Computed values

Sc<sub>2</sub>HgLi<sub>2</sub>Te<sub>5</sub> (R3m) by r²SCAN+rVV10 => formation energy with respect to competing phases 40 meV/atom
Th(CN2)2 (I4/mmm) by r2SCAN => clamped-ion dielectric permittivity ε(∞) 4.65, lowest zone-center optical phonon frequency 172 cm^-1, frequency of the highest optical mode at the Γ point (LO–TO splitting included) 2250 cm^-1
alpha-titanium (P6$_{3}$/mmc, no. 194), +0.8% equibiaxial strain in (0001) by PBEsol (remark: without LO-TO splitting) => maximum zone-center phonon frequency (no LO-TO splitting) 198 cm^-1
antifluorite disodium telluride by PBEsol => V/N 31.6 Å³/atom [lab value: volume = 32.42 Å³/atom (diffraction)]
SnSO4 (Pnma), sheet, 2 layers by rev-vdW-DF2 => cleavage energy 0.78 J/m2
tr3-calcium disilicide, (10$\bar{1}$1) face, 12.9 Å thick by LDA => DOS within ~0.2 eV of E$_{F}$ 0.426 states/eV per atom
CdIn$_{2}$Cl$_{4}$ (I4/mmm, no. 139) by HSE06 => computed band-gap energy 3.21 eV
AgAl$_{3}$ (Cmmm, no. 65) by r2SCAN (remark: doubtful) => average v$_{F}$ 10.92 10⁵ m/s
Na3Ge2Br7 (C2/m) by r²SCAN+rVV10 => formation energy -1.14 eV/atom
TlBiPo$_{2}$ (R$\bar{3}$m, no. 166) by r²SCAN+rVV10 => magnetic moment per atom 0.00 Bohr magnetons per atom
Bi2TeSeS (R3m, #160) by r²SCAN+rVV10 => formation energy -0.37 eV/atom
Cs$_{2}$KCd$_{3}$P$_{3}$ (P4/nmm, no. 129) by HSE06 => computed band-gap energy 1.02 eV
GaAl$_{2}$P$_{2}$Sb (P3m1, no. 156), +3% uniaxial deformation along [0001] by PBEsol => V/N 23.4 Å³/atom
radium dibromide (Fm$\bar{3}$m, no. 225) by r²SCAN+rVV10 => magnetic moment per atom 0.00 Bohr magnetons per atom
Bi3O4Cl (P4/mmm) by PBE => theoretical density 8.31 g/cc, cohesive energy per atom 3.92 eV/atom
Nd$_{8}$Ti$_{9}$O$_{24}$S$_{6}$ (C2/m, no. 12) by r2SCAN => theoretical density 5.16 g/cc, formation energy with respect to competing phases 43 meV/atom
zinc telluride, pressure: 2 GPa by bond-order (force field) => V/N 26.6 Å³/atom [lab value: ZnTe (F-43m) at ambient pressure: volume = 28.22 Å³/atom (diffraction)]
FePb$_{2}$TaO$_{6}$ (Fm$\bar{3}$m, no. 225) by PBEsol => largest atomic spin magnetic moment 4.004 Bohr magnetons [lab value: FePb2TaO6 (alloy, R3m): ordered moment = 3.08 μB (for Fe, 10 K, neutron powder diffraction)]
BeHfSe$_{3}$ (Cmc2$_{1}$, no. 36) by r²SCAN+rVV10 => total (electronic + ionic) dielectric constant 16.5
Na$_{4}$AlGe (P4/nmm, no. 129) by r2SCAN => electrical resistivity at 300 K 12.7 μΩ cm
Sr$_{2}$CuAlO$_{4}$ (P4/mmm, no. 123) by r²SCAN+rVV10 => theoretical density 5.08 g/cc, cohesive energy per atom 5.61 eV/atom
CoNiBe$_{2}$ (Pmc2$_{1}$, no. 26) by r2SCAN => magnetic moment per atom 0.00 Bohr magnetons per atom
shandite-type Ni$_{3}$In$_{2}$Se$_{2}$ by PBEsol => resistivity of a square wire of width 8 nm at 300 K 53.8 μΩ cm
Lu$_{3}$Mg$_{3}$In$_{3}$H$_{2}$ (P$\bar{6}$2m, no. 189), treated as non-magnetic by r2SCAN => V/N 20.1 Å³/atom
antiperovskite Ti3TlN by r2SCAN => theoretical density 8.07 g/cc, cohesive energy per atom 5.05 eV/atom, total DOS at the Fermi energy 0.43 per eV per atom
ordered Na$_{0.5}$Li$_{1.5}$CuN (Pmm2, no. 25) by HSE06 => computed band-gap energy 0.49 eV
potassium lanthanum sulfide (R$\bar{3}$m, no. 166) by LDA => reciprocal of the direction-averaged inverse hole effective mass 0.748 m_0
HfSiC$_{2}$ (P3m1, no. 156), lattice parameters set to TiSiC$_{2}$ values by r2SCAN => ⟨d$_{NN}$⟩ 1.880 Å, average distance from the Hf site to its 4 nearest neighbors 2.046 Å
ordered Hg$_{0.2}$Cd$_{0.8}$O (Cm, no. 8) by r2SCAN => magnetic moment per atom 0.00 Bohr magnetons per atom
SiB$_{2}$P$_{2}$ (I$\bar{4}$, no. 82) by r2SCAN => magnetic moment per atom 0.00 Bohr magnetons per atom
Li5PCl2 (R-3m) by r2SCAN => magnetic moment per atom 0.00 Bohr magnetons per atom
LiAcTi$_{2}$O$_{6}$ (R3, no. 146) by r2SCAN => theoretical density 5.94 g/cc, formation energy with respect to competing phases 65 meV/atom, cohesive energy per atom 6.45 eV/atom